First-principles data

Formula	Symmetry	Case	Theory	Remark	Result	experiment
C6H6NO6PZn	P2_1/m	-	r²SCAN+rVV10	-	hole mass along the b-axis 0.73 m₀; hole mass along an axis tilted 3° from [101] 5.9 m₀; hole mass along an axis tilted 4° from [10−1] 32 m₀	-
P-62m NaO(10-10) on R-3m CaCN2(01-12)	-	-	r²SCAN+rVV10 with HSE06 band edges	-	valence band offset ΔE_v (positive if lower in CaCN2) -0.122 eV; conduction band offset ΔE_c (positive if lower in CaCN2) -0.999 eV	-
Zr4Mg3	P6_3/m	-	r2SCAN meta-GGA	-	unscreened Drude ħω_p 2.11 eV; minimum Drude plasma frequency over polarization directions 1.79 eV; lowest plasmon energy ħω_pl 13.81 eV; −ε′/ε″ (633 nm) 0.01; solar-weighted absorptance of an optically thick sample 39 %; visible light transmission (VLT) through a 10 nm film 19 %	-
211 MAX phase vanadium aluminium carbide	-	W_V, 1 in every 16 substituted	HSE06 hybrid DFT	-	substitution energy 1.02 eV	-
Bi4Hf	P4/mcc	-	r²SCAN+rVV10	-	G 16 GPa; elastic modulus (E) 41 GPa	-
SrMg2V2O8	I41cd	-	r2SCAN meta-GGA	-	maximum longitudinal piezoelectric stress coefficient 0.61 C m⁻²; maximum longitudinal piezoelectric coefficient d_33* 4.1 pC/N; max. shear d coefficient 4.5 pC/N; absolute value of the hydrostatic piezoelectric modulus d_h 4.4 pC/N; maximum longitudinal g coefficient 34.1 mV m/N; largest squared electromechanical coupling coefficient for thickness vibration 2.1 %	-
stannic sulfide	R-3m	-	HSE06 hybrid DFT	-	optical dielectric constant 6.20; index of refraction 2.49; refractive index anisotropy (Δn) 0.542; normal-incidence reflectance below the band gap 0.182; electronic polarisability 10.6 Å³ per formula unit	SnS2 (CdI2 type, P-3m1): size of the birefringence 0.69 (single crystal, at 690 nm); SnS2 (P-3m1): electronic permittivity 7.6 (in the basal plane), refractive index 2.85 (at 589 nm, middle principal value)
SnCuMg2	P2_1/m	-	r2SCAN meta-GGA	-	450 nm reflectance 65 %; 550 nm reflectance 64 %; 633 nm reflectance 64 %; 650 nm reflectance 64 %	-
non-crystalline InGaZnO4	-	V_O defect, avg. over sites	HSE06 hybrid DFT	this method failed its lab check; a learned potential made the glass; only 4 of 12 sites gave a value	Hubbard correlation energy U_eff of the center with charge +1 -0.79 eV	-
ZnHgMg2Te4(001) surface	I-4	-	r²SCAN+rVV10	-	surface formation energy 0.45 J/m²	-
SnPt2Rh	P4/mmm	-2.4% strain applied along the [110] axis	r2SCAN meta-GGA	without LO-TO splitting	top zone-centre optical mode 208 cm-1	-
Fm-3m ZrO2(111) on Fm-3m PbS(100)	-	-	r²SCAN+rVV10 with HSE06 band edges	-	valence band offset ΔE_v (positive if lower in PbS) -2.92 eV; conduction band offset ΔE_c (positive if lower in PbS) 1.63 eV	-